DFT results

| Crystal | Symmetry | measured | Theory | Remark | Atomic volume [A^3/atom] |
|---|---|---|---|---|---|
| rhombohedral Cr2 Hf1 S6 Sc1 | R3, no. 146 | - | DFT (r2SCAN) | - | 20 |
| orthorhombic Au3 Cu4 Pd4 | Immm, no. 71 | - | DFT (r2SCAN) | - | 14 |
| tetragonal Co1 Mn1 P2 Sr1 | I-4m2, no. 119 | - | DFT (PBEsol) | - | 16 |
| C16H10HgN4O2 | P-1 | volume = 10.44 Å³/atom (85 K, diffraction) | HSE06+D3(BJ) | doubtful: the cell isn't fully relaxed | 10 |